DFT results

## NiB$_4$ (R$\bar{3}$m, No. 166), (0001)-plane biaxial strain: +1%
DFT (PBEsol) results
lowest zone-center optical phonon frequency (negative if imaginary): 284.7 cm⁻¹

## ordered Pb$_2$CdSe$_{2.5}$Te$_{0.5}$ (P$\bar{3}$m1, No. 164), (0001)-plane biaxial strain: +0.75%
PET-MAD-S 1.6 (machine-learned potential) results
lowest zone-center optical phonon frequency (negative if imaginary): 23.24 cm⁻¹

## BaSbO$_3$ (R$\bar{3}$, No. 148), (11$\bar{2}$0)-plane biaxial strain: -1.5%
hybrid DFT (HSE06) results
lowest zone-center optical phonon frequency (negative if imaginary): 46.54 cm⁻¹

## Hg3S2Se (Cmc21)
DFT (r2SCAN) results
lowest zone-center optical phonon frequency (negative if imaginary): 20.17 cm⁻¹

## TaTi$_2$Ru$_3$ (P4/mmm, No. 123)
hybrid DFT (HSE06) results
lowest zone-center optical phonon frequency (negative if imaginary): 101.6 cm⁻¹

## ordered CdS$_{0.6}$Se$_{0.4}$ (I$\bar{4}$m2, No. 119)
DFT-LDA results
lowest zone-center optical phonon frequency (negative if imaginary): 29.69 cm⁻¹

## SrCaAgP (F-43m)
DFT (r2SCAN) results
lowest zone-center optical phonon frequency (negative if imaginary): 90.30 cm⁻¹

## Cs2HfO3 (Cmce)
DFT (r2SCAN) results
lowest zone-center optical phonon frequency (negative if imaginary): 23.64 cm⁻¹
ε$_∞$ (isotropic average): 2.925
isotropically averaged refractive index n(λ → ∞): 1.710

## LaH$_2$I (R$\bar{3}$m, No. 166), shear strain of +3% between the [11$\bar{2}$0] and [1$\bar{1}$00] directions
rVV10 results
lowest zone-center optical phonon frequency (negative if imaginary): 35.92 cm⁻¹

## PbCd$_5$Se$_6$ (R3, No. 146)
DFT-LDA results
lowest zone-center optical phonon frequency (negative if imaginary): 27.65 cm⁻¹

## YHfP$_2$ (R$\bar{3}$m, No. 166)
DFT (PBEsol) results
lowest zone-center optical phonon frequency (negative if imaginary): 128.9 cm⁻¹
e-ph resistivity at 300 K (I ∥ ab): 17.70 micro-ohm cm
c-axis electron-phonon resistivity at 300 K: 17.98 micro-ohm cm
λ$_e$-ph: 0.372
electron mean free path at 300 K: 7.993 nm

## Ni$_2$CuSn (I4/mmm, No. 139), (001)-plane biaxial strain: -1%
DFT (PBEsol) results
lowest zone-center optical phonon frequency (negative if imaginary): 146.4 cm⁻¹

## Ba$_3$As$_2$P$_4$N$_8$O$_6$ (P$\bar{1}$, No. 2)
DFT (r2SCAN) results
lowest zone-center optical phonon frequency (negative if imaginary): 59.56 cm⁻¹
ε$_∞$ (isotropic average): 3.705
isotropically averaged refractive index n(λ → ∞): 1.925

## V$_2$CuS$_4$ (Imm2, No. 44), P = 5 GPa
DFT (PBEsol) results
lowest zone-center optical phonon frequency (negative if imaginary): 52.05 cm⁻¹

## CuAgZnSnS4 (I-4)
PET-OMAD-S (machine-learned potential) results
lowest zone-center optical phonon frequency (negative if imaginary): 54.18 cm⁻¹

## Zr$_2$SnPtS$_8$ (P3m1, No. 156)
r2SCAN+D3(BJ) results
lowest zone-center optical phonon frequency (negative if imaginary): 20.05 cm⁻¹

## CoInSi (P21/m), +3% biaxial strain in the (010) plane, other dimensions held
PET-OMat-S (machine-learned potential) results
lowest zone-center optical phonon frequency (negative if imaginary): 88.93 cm⁻¹

## AuAsO$_4$ (C2/c, No. 15)
DFT (r2SCAN) results
lowest zone-center optical phonon frequency (negative if imaginary): 84.38 cm⁻¹
directionally averaged lattice thermal conductivity κ$_L$ at 300 K: 9.728 W/(m·K)
isotropic average of the lattice thermal conductivity tensor at 300 K in the absence of isotopic disorder: 9.732 W/(m·K)

## ordered In$_{0.75}$Ga$_{0.25}$P$_{0.75}$As$_{0.25}$ (Pm, No. 6), (001)-plane biaxial strain: -0.75%
DFT (PBEsol) results
lowest zone-center optical phonon frequency (negative if imaginary): 52.17 cm⁻¹

## BaVO$_2$H (P4/mmm, No. 123)
SevenNet-l3i5 (machine-learned potential) results
lowest zone-center optical phonon frequency (negative if imaginary): -584.2 cm⁻¹

## Sr$_2$Ag (Pnnm, No. 58)
AM05 results
lowest zone-center optical phonon frequency (negative if imaginary): 33.80 cm⁻¹

## Pb3O4 (Pbam), +1.5% uniaxial strain along [010]
DFT (PBEsol) results
lowest zone-center optical phonon frequency (negative if imaginary): 29.83 cm⁻¹
ε$_∞$ (isotropic average): 6.856
isotropically averaged refractive index n(λ → ∞): 2.618
measured: unstrained Pb3O4 (P42/mbc): refractive index = 2.42 (at 671 nm, mineralogical index in lithium light)

## B11 TiAu, +2.4% strain along the [001] axis, no transverse cell relaxation
rev-vdW-DF2 results
lowest zone-center optical phonon frequency (negative if imaginary): 97.81 cm⁻¹

## RuRhCdSn (F-43m)
DFT (r2SCAN) results
lowest zone-center optical phonon frequency (negative if imaginary): 160.1 cm⁻¹